Calculated properties

Task: estimate the GGA-PBEsol result for body-centered cubic elemental lithium.
Answer: dimensionless electron–phonon coupling λel-ph 0.457 and electron mean free path at room temperature 11.48 nm
Experimentally, Li (phase not stated) has an electron–phonon coupling constant of 0.41 (empirical, from tunnelling, Tc and specific heat).

Task: estimate the r²SCAN result for CuY intermetallic in Pm-3m.
Answer: dimensionless electron–phonon coupling λel-ph 0.404 and electron mean free path at room temperature 6.560 nm

Task: estimate the r²SCAN result for face-centered cubic elemental potassium.
Answer: dimensionless electron–phonon coupling λel-ph 0.093 and electron mean free path at room temperature 70.59 nm
In the lab, K (Im-3m) shows an electron–phonon coupling constant of 0.11 (point-contact (transport-like) lambda, free-electron model, point-contact spectroscopy).

Q: What does GGA-PBEsol give for CsCl-type LiAg in Pm-3m?
A: The dimensionless electron–phonon coupling λel-ph is 0.398 and the electron mean free path at room temperature is 14.47 nm.

Task: estimate the r²SCAN result for beta-brass (ZnCu).
Answer: dimensionless electron–phonon coupling λel-ph 0.299 and electron mean free path at room temperature 18.53 nm

Task: estimate the r²SCAN result for NbTa2CN2 in P-6m2 (remark: doubtful).
Answer: dimensionless electron–phonon coupling λel-ph 0.341

Q: What does GGA-PBEsol give for tetragonal zirconium(II) hydride (under uniaxial strain of -2.4% in the [100] direction)?
A: The dimensionless electron–phonon coupling λel-ph is 0.228 and the electron mean free path at room temperature is 12.33 nm.

Task: estimate the r²SCAN result for fcc platinum (under +1.2% shear between [110] and [001]).
Answer: dimensionless electron–phonon coupling λel-ph 0.692 and electron mean free path at room temperature 5.083 nm
When unstrained Pt (Fm-3m) is measured, the electron–phonon coupling constant is 0.6 (empirical, from tunnelling, Tc and specific heat).

Q: What does GGA-PBEsol give for B2 ScCd in Pm-3m?
A: The dimensionless electron–phonon coupling λel-ph is 0.263 and the electron mean free path at room temperature is 5.381 nm.

Task: estimate the GGA-PBEsol result for zirconium in Fm-3m.
Answer: dimensionless electron–phonon coupling λel-ph 1.284 and electron mean free path at room temperature 1.962 nm
Measurements on Zr (P63/mmc) find an electron–phonon coupling constant of 0.41 (empirical value).

Q: What does GGA-PBEsol give for BaSn intermetallic in Cmcm (remark: doubtful)?
A: The dimensionless electron–phonon coupling λel-ph is 0.184 and the electron mean free path at room temperature is 9.018 nm.

Q: What does r²SCAN give for lanthanum hexaboride in Pm-3m?
A: The dimensionless electron–phonon coupling λel-ph is 0.224 and the electron mean free path at room temperature is 23.95 nm.
Experiment gives LaB6 (Pm-3m) an electron–phonon coupling constant of 0.33 (by McMillan's formula, from superconducting transition temperature).

Q: What does r²SCAN give for fcc titanium?
A: The dimensionless electron–phonon coupling λel-ph is 1.120 and the electron mean free path at room temperature is 1.706 nm.
In the lab, Ti (P63/mmc) shows an electron–phonon coupling constant of 0.38 (empirical, from tunnelling, Tc and specific heat).

Q: What does r²SCAN give for C15 ZrMo2 in Fd-3m?
A: The dimensionless electron–phonon coupling λel-ph is 0.293 and the electron mean free path at room temperature is 9.800 nm.

Task: estimate the r²SCAN result for B2 RuTi in Pm-3m.
Answer: dimensionless electron–phonon coupling λel-ph 0.130 and electron mean free path at room temperature 37.05 nm

Q: What does r²SCAN give for rock salt titanium(III) nitride in Fm-3m?
A: The dimensionless electron–phonon coupling λel-ph is 0.761 and the electron mean free path at room temperature is 3.699 nm.

Task: estimate the GGA-PBEsol result for alpha-diplatinum silicide (ε = +2.25% along [100], all other strain components zero).
Answer: dimensionless electron–phonon coupling λel-ph 0.283 and electron mean free path at room temperature 33.08 nm

Q: What does r²SCAN give for bcc columbium?
A: The dimensionless electron–phonon coupling λel-ph is 1.581 and the electron mean free path at room temperature is 2.395 nm.
In the lab, it shows an electron–phonon coupling constant of 0.93 (tunnelling, proximity junction data, zero normal-layer gap approximation).

Q: What does r²SCAN give for palladium in Fm-3m?
A: The dimensionless electron–phonon coupling λel-ph is 0.392 and the electron mean free path at room temperature is 7.819 nm.

Q: What does r²SCAN give for C15 YIr2 in Fd-3m?
A: The dimensionless electron–phonon coupling λel-ph is 0.388 and the electron mean free path at room temperature is 3.827 nm.

Q: What does GGA-PBEsol give for PdTe2 in P-3m1 (-3% uniaxial strain along [11-20])?
A: The dimensionless electron–phonon coupling λel-ph is 0.496 and the electron mean free path at room temperature is 8.179 nm.
Experimentally, unstrained PdTe2 (P-3m1) has an electron–phonon coupling constant of 0.59 (polycrystal, by McMillan's formula, McMillan formula with mu* = 0.13).

Task: estimate the r²SCAN result for inverse perovskite InLa3N.
Answer: dimensionless electron–phonon coupling λel-ph 0.330 and electron mean free path at room temperature 6.705 nm

Q: What does GGA-PBEsol give for beta-GaCo?
A: The dimensionless electron–phonon coupling λel-ph is 0.138 and the electron mean free path at room temperature is 28.32 nm.

Q: What does r²SCAN give for NaCl-type lanthanum monosulphide (at 1 gigapascals)?
A: The dimensionless electron–phonon coupling λel-ph is 0.410 and the electron mean free path at room temperature is 6.819 nm.

Q: What does r²SCAN give for CsCl-type CaPd in Pm-3m?
A: The dimensionless electron–phonon coupling λel-ph is 0.137 and the electron mean free path at room temperature is 24.32 nm.

Q: What does GGA-PBEsol give for C54 NbSi2 in Fddd?
A: The dimensionless electron–phonon coupling λel-ph is 0.367 and the electron mean free path at room temperature is 8.273 nm.

Task: estimate the GGA-PBEsol result for L12 Ni3Ge in Pm-3m (at 8 GPa) (remark: doubtful).
Answer: dimensionless electron–phonon coupling λel-ph 0.096 and electron mean free path at room temperature 12.54 nm

Task: estimate the GGA-PBEsol result for aluminum hafnium carbide (AlHfC2) in P-6m2 (remark: doubtful).
Answer: dimensionless electron–phonon coupling λel-ph 0.748

Task: estimate the GGA-PBEsol result for Mg2Cd intermetallic in Fm-3m (in the Mg2Sn lattice).
Answer: dimensionless electron–phonon coupling λel-ph 0.353 and electron mean free path at room temperature 15.65 nm

Task: estimate the GGA-PBEsol result for B2 AgMg (at 10 gigapascals).
Answer: dimensionless electron–phonon coupling λel-ph 0.174 and electron mean free path at room temperature 33.10 nm

Task: estimate the GGA-PBEsol result for B2 MgSc in Pm-3m.
Answer: dimensionless electron–phonon coupling λel-ph 0.334 and electron mean free path at room temperature 4.207 nm

Q: What does GGA-PBEsol give for B2 AuY in Pm-3m (remark: doubtful)?
A: The dimensionless electron–phonon coupling λel-ph is 0.627 and the electron mean free path at room temperature is 4.464 nm.